{"compound": "B3 BeTe", "method": "PET-OMat-S (machine-learned potential)", "cell volume per atom [Å^3/atom]": 22.7}
{"compound": "famatinite-type Ga₃InP₄", "space_group": "#121", "method": "PET-OMat-S (machine-learned potential)", "cell volume per atom [Å^3/atom]": 22.2}
{"compound": "Li2MgF4", "space_group": "R-3m", "method": "r²SCAN+rVV10", "cell volume per atom [Å^3/atom]": 11.1}
{"compound": "Na₂ClF", "space_group": "#123", "method": "PBE+D3(BJ)", "cell volume per atom [Å^3/atom]": 17.7}
{"compound": "In₃Mg₃Lu₃H₂", "space_group": "#189", "system": "NSP calculation", "method": "DFT-r2SCAN", "cell volume per atom [Å^3/atom]": 20.1}
{"compound": "B2 RuAl", "space_group": "Pm-3m", "method": "DFT-PBE", "cell volume per atom [Å^3/atom]": 13.6, "experiment": "volume = 13.39 Å³/atom (diffraction)"}
{"compound": "RuNbTa₂", "space_group": "#225", "method": "DFT-r2SCAN", "cell volume per atom [Å^3/atom]": 16.6}
{"compound": "InN", "system": "-3% equibiaxial strain in (0001)", "method": "DFT-PBE", "cell volume per atom [Å^3/atom]": 15.3, "experiment": "unstrained InN (P63mc): volume = 15.39 Å³/atom (diffraction)"}
{"compound": "CsCl-type ZnLu", "method": "PET-OMAD-S (machine-learned potential)", "cell volume per atom [Å^3/atom]": 20.1, "experiment": "volume = 21.27 Å³/atom (diffraction)"}
{"compound": "PdNaRbH₂", "space_group": "#63", "method": "DFT-r2SCAN", "cell volume per atom [Å^3/atom]": 19.2}
{"compound": "damiaoite (In₂Pt)", "method": "DFT (LDA)", "cell volume per atom [Å^3/atom]": 21.1, "experiment": "volume = 21.37 Å³/atom (diffraction)"}
{"compound": "FeCuK₂F₆", "space_group": "#225", "method": "r²SCAN+U", "cell volume per atom [Å^3/atom]": 13.8}
{"compound": "WSiC2", "space_group": "R3m", "method": "DFT-r2SCAN", "cell volume per atom [Å^3/atom]": 11.6}
{"compound": "W₂InRbO₈", "space_group": "#164", "method": "DFT-r2SCAN", "cell volume per atom [Å^3/atom]": 18.9, "experiment": "volume = 18.70 Å³/atom (diffraction)"}
{"compound": "La2MnCrO6", "space_group": "C2/m", "method": "DFT-r2SCAN", "cell volume per atom [Å^3/atom]": 11.9}
{"compound": "PrZn3", "space_group": "Pnma", "method": "DFT-PBE", "cell volume per atom [Å^3/atom]": 20.1}